DFT results

compound; symmetry; case; method; remark; result; expt.
monoclinic Sr3O2I2; No. 12; -; r2SCAN; -; electronic band gap at the r2SCAN level without SOC 3.31 eV; -
ScOI; -; two-dimensional crystal; r2SCAN; -; electron affinity 3.72 eV; -
tetragonal MgTiAl2; No. 123; -; r2SCAN; -; "unscreened intraband plasma energy 3.10 eV; minimum unscreened ħω_p over polarizations 2.68 eV; lowest plasmon energy 15.27 eV; αs (opaque sample) 44 %; visible light transmission (VLT) through a 10 nm film 22 %; spectral extent of optical hyperbolicity 0.00 eV"; -
tetragonal Ca2ZnN2; No. 139; N_i; r²SCAN with HSE06 band edges; -; "ZPL energy for hole capture by the -1 charge state 1.04 eV; lattice relaxation energy for hole capture by the -1 charge state 0.41 eV; mean phonon energy ħω for hole capture at q = -1 91 meV; lower limit of the Huang-Rhys parameter for hole capture at q = -1 4.6; classical hole capture barrier (q = -1) 0.24 eV; peak emission energy Eem for hole capture at charge -1 (if radiative) 0.63 eV"; -
orthorhombic ZnHgS2; No. 31; -; r2SCAN; -; lowest zone-centre optic mode frequency (negative when imaginary) 13.07 cm^-1; -
tetragonal YIrAl4Si2; No. 123; Ni_Ir, 1 in 4; SevenNet-l3i5 (machine-learned potential); -; substitution energy 1.32 eV; -
V3As2O9; P4bm; at 300 K; r²SCAN+U+rVV10; -; "lattice thermal conductivity κL of an individual 100 nm crystallite along the a axis 5.0 W/m-K; lattice thermal conductivity along the b axis within a single 100 nm grain 5.0 W/m-K; phonon thermal conductivity in the c direction inside one 100 nm grain 2.8 W/m-K"; -
monoclinic ScMg2; No. 12; -; r2SCAN; -; N_3d(EF) of Sc in states/(eV·Sc atom) 1.03; -
tetragonal Tl2TcClF5; No. 107; -; r2SCAN; -; "Tc–F nearest-neighbor distance 1.93 Å; Tc–Cl nearest-neighbor distance 2.35 Å; Tl–F nearest-neighbor distance 3.12 Å"; -
cubic perovskite CsCdBr3; -; -; r²SCAN+rVV10; -; calculated electronic band gap 1.45 eV; CsCdBr3 (P63/mmc): optical gap 4.1 eV (experimental value quoted from earlier work)
tetragonal MgZn2F6; No. 136; -; r2SCAN; -; "ΔE_hull 2 meV per atom; E_coh per atom 4.11 eV per atom; density 4.39 g cm⁻³"; -
orthorhombic Sc3RhZn; No. 63; -; r2SCAN; -; "N_3d(EF) of Sc in states/(eV·Sc atom) 0.75; N_4d(EF) of Rh in states/(eV·Rh atom) 0.35; N_3d(EF) of Zn in states/(eV·Zn atom) 0.014"; -
TaCo3B2; P6/mmm; -; r2SCAN; -; "real part ε1 of the complex permittivity for 633 nm light -4.1; ε2 at 633 nm 22"; -
rhombohedral Ti7NbC4; No. 160; -; r2SCAN; doubtful; bulk resistivity at room temperature 70.5 micro-ohm cm; -
tetragonal Ba3In2F12; No. 127; -; r2SCAN; -; "ΔE_hull 0.0 meV per atom; E_coh per atom 4.87 eV per atom; density 5.61 g cm⁻³"; -
rhombohedral HgMn3Cl8; No. 166; -; HSE06; -; calculated band gap energy Eg of the free-standing monolayer 3.44 eV; -